Experimental results

## LiH (rock-salt, Fm-3m, Z = 4, single crystal, 298 K, 6LiH isotopic composition, x-ray diffraction)
Experimental results
unit cell volume: 68 Å³

## NaErS2O8 (P21/m, Z = 2, diffraction)
Experimental results
unit cell volume: 305 Å³